Task: estimate the DFT (r2SCAN) result for Ba5Sn2As (I4/mcm).
Answer: formation energy per atom -0.88 eV/atom

Q: What does DFT (r2SCAN) give for YZrGa (I4/mmm)?
A: The mean atomic volume is 23.7 Å³ per atom.

Task: estimate the r2SCAN + spin-orbit coupling result for holes in Sr2Nb2O7 (C2/m).
Answer: highest power factor normalised by the relaxation time at room temperature 8.3 ×10¹⁰ W/(m K² s), highest power factor normalised by the relaxation time at 600 K 18 ×10¹⁰ W/(m K² s) and highest power factor normalised by the relaxation time at 900 K 22 ×10¹⁰ W/(m K² s)

Q: What does DFT (r2SCAN) give for SrSnSiO5 (C2/c)?
A: The EFG Vzz (Sr) is 12.3 ×10²¹ V/m², the asymmetry parameter of the electric field gradient at Sr is 0.74, the absolute value of eQV_zz/h at the strontium nucleus is 90.7 MHz, the highest nuclear quadrupole resonance frequency of strontium is 14.4 MHz, the EFG Vzz (Sn) is -20.7 ×10²¹ V/m² and the asymmetry parameter of the electric field gradient at Sn is 0.28.

Q: What does DFT (r2SCAN) give for hexagonal titanium diboride?
A: The Ti 3d partial density of states at the Fermi level per eV per Ti atom is 0.30 and the B 2p partial density of states at the Fermi level per eV per B atom is 0.031.

Q: What does DFT (r2SCAN) give for GdOs2GeSi (I4mm)?
A: The n(Ge 4s) per atom summed over filled states is 1.3, the normalized first moment of the occupied Ge 4s projected density of states about EF is -9.69 eV, the n(Ge 4p) per atom summed over filled states is 2.9, the normalized first moment of the occupied Ge 4p projected density of states about EF is -3.94 eV, the n(Si 3p) per atom summed over filled states is 2.8 and the normalized first moment of the occupied Si 3p projected density of states about EF is -4.03 eV.

Q: What does r2SCAN+U give for K2Mn(SO4)F3 (P21/c)?
A: The effective mass of holes at 19° to the a-axis is 2.9 m0 and the hole effective mass at 19° from the c* axis is 13 m0.

Q: What does DFT (r2SCAN) give for NiAuSn (F-43m)?
A: The mean net atomic charge of Ni from Bader analysis is -0.10 e, the mean net atomic charge of Au from Bader analysis is -0.58 e and the mean net atomic charge of Sn from Bader analysis is 0.68 e.

Task: estimate the r2SCAN+D3(BJ)-ATM result for the (11-20) surface of Ag2Cu7 (P-31m) (6.8 Å film).
Answer: work function 4.47 eV

Task: estimate the r2SCAN+rVV10 result for KInZrCl6 (P-31c).
Answer: valence-band separation Ev1 − Ev2 0.31 eV

Task: estimate the DFT (r2SCAN) result for Al4Se4TeS (Pmm2) (+3% biaxial strain in the (100) plane, other dimensions held).
Answer: harmonic average of the effective mass of holes over crystal directions 1.695 m0, elastic strain energy 10.51 meV atom⁻¹ and half-trace of the in-plane stress tensor (compression negative) 1.936 GPa

Task: estimate the MS1 result for La2CrCu3P4 (P-4m2).
Answer: N(E) within ~0.2 eV of EF 0.239 states/eV per atom, spin polarization near the Fermi level 1.69 % and largest atomic spin magnetic moment 3.727 Bohr magnetons

Q: What does r2SCAN+rVV10 give for BaLuAgSe3 (Cmcm)?
A: The minimum silver–selenium bond distance d_min is 2.59 Å, the minimum lutetium–selenium bond distance d_min is 2.85 Å and the minimum barium–selenium bond distance d_min is 3.22 Å.

Task: estimate the linear response in r2SCAN result for HfIrSn (F-43m).
Answer: λep 0.69

Q: What does r2SCAN+rVV10 give for a film of Pd2B (101) on CaPdF6 (01-12)?
A: The shortest nearest-neighbour distance across the interface is 1.35 Å and the dipole-induced potential shift at the interface is -1.86 eV.

Task: estimate the hybrid DFT (HSE06) result for V_Y in C-type yttrium sesquioxide.
Answer: ε(0/3-) − Ev 1.79 eV and Ec − ε(0/3-) 3.87 eV

Q: What does DFT (r2SCAN) give for NaNi2Te3 (P63/mmc)?
A: The formation energy per atom is -0.37 eV/atom.

Task: estimate the DFT (r2SCAN) result for Sc3TiSn2C2 (P3m1).
Answer: density of states at the Fermi level 0.40 per eV per atom

Task: estimate the r2SCAN, with independent particles result for BaLaO2 (R-3m).
Answer: film extinction coefficient at 193 nm 0.74, film refractive index at 193 nm 2.38 and thickness for OD 3 at 193 nm 140 nm

Q: What does DFT (r2SCAN) give for Sc5Mg2Pd2Ag (P4/mbm)?
A: The density of states at the Fermi level is 0.62 per eV per atom.

Task: estimate the r2SCAN + spin-orbit coupling result for ZrS2 (zirconium disulphide) (R-3m) (remark: The undoped crystal's own electrons and holes change the coefficient by 10 μV/K or more up to 10¹⁸ per cm³ at 900 K, and the second set's often at heavier doping and lower temperature too. Those values hang on the gap, and on giving electrons and holes the same relaxation time. r2SCAN usually makes a gap too narrow. HSE06 gives these bands a gap of 1.58 eV).
Answer: electrical conductivity per relaxation time σ/τ of the undoped material at 600 K 0.00037 ×10¹⁸ per Ω m s and electrical conductivity per relaxation time σ/τ of the undoped material at 900 K 0.022 ×10¹⁸ per Ω m s

Q: What does MACE-MPA-0 (machine-learned potential) give for hcp elemental cadmium?
A: The mean atomic volume is 23.0 Å³ per atom.
Experiment gives Cd (P63/mmc) a volume of 21.59 Å³/atom (diffraction).

Task: estimate the r2SCAN+D4 result for CuPt2Te6 (P-31m).
Answer: energy per unit area required to peel a layer from the bulk 40.6 meV/Å² and exfoliation energy per unit area without the van der Waals term 23.47 meV/Å²

Task: estimate the r2SCAN+rVV10 result for amorphous 71SiO2-25.8Y2O3-3.2B2O3 (mol%) (remark: a learned potential made the glass).
Answer: mass density 3.54 g/cm³